Calculated properties

PBEsol gives AlB2-type B<sub>2</sub>V a minimum optical phonon frequency ω<sub>min</sub> at the Γ point (imaginary modes negative) of 481.7 cm⁻¹, a mean linear expansion coefficient α at 300 K of 5.366 ppm/°C, an α<sub>⊥c</sub>(300 K) of 3.446 ppm/°C, a linear expansion coefficient α<sub>∥c</sub> at 300 K of 9.206 ppm/°C, a mean Gruneisen parameter ⟨γ⟩ (300 K) of 1.464 and a C<sub>p</sub> at 300 K of 45.57 J/(mol K). Experimentally, B2V (P6/mmm) has a linear thermal expansion coefficient of 7.6 10⁻⁶/K, a linear thermal expansion coefficient of 4.7 10⁻⁶/K (in the basal plane, 300 K, high-temperature X-ray powder diffraction) and a heat capacity of 46.98 J/(mol K) (AlB2 type).

PBEsol predicts that Al<sub>2</sub>GaN<sub>3</sub> [I-4m2, #119] has a minimum optical phonon frequency ω<sub>min</sub> at the Γ point (imaginary modes negative) of 210.6 cm⁻¹, a mean linear expansion coefficient α at 300 K of 3.345 ppm/°C, a mean Gruneisen parameter ⟨γ⟩ (300 K) of 0.798, a C<sub>p</sub> at 300 K of 96.84 J/(mol K) and a S at 298.15 K of 74.10 J/(mol K).

PBEsol predicts that YVO4 [I41/amd] has a minimum optical phonon frequency ω<sub>min</sub> at the Γ point (imaginary modes negative) of 87.89 cm⁻¹, a mean linear expansion coefficient α at 300 K of 3.831 ppm/°C, a mean Gruneisen parameter ⟨γ⟩ (300 K) of 0.667, a C<sub>p</sub> at 300 K of 111.78 J/(mol K) and a S at 298.15 K of 115.56 J/(mol K). In the lab, YVO4 (I41/amd) shows a linear thermal expansion coefficient of 7.3 10⁻⁶/K and a heat capacity of 104 J/(mol K) (single crystal, 300 K).

PBEsol gives AuInLi<sub>2</sub> [F-43m, #216] a minimum optical phonon frequency ω<sub>min</sub> at the Γ point (imaginary modes negative) of 119.5 cm⁻¹, a mean linear expansion coefficient α at 300 K of 20.34 ppm/°C, a mean Gruneisen parameter ⟨γ⟩ (300 K) of 1.688, a C<sub>p</sub> at 300 K of 94.56 J/(mol K) and a S at 298.15 K of 137.52 J/(mol K).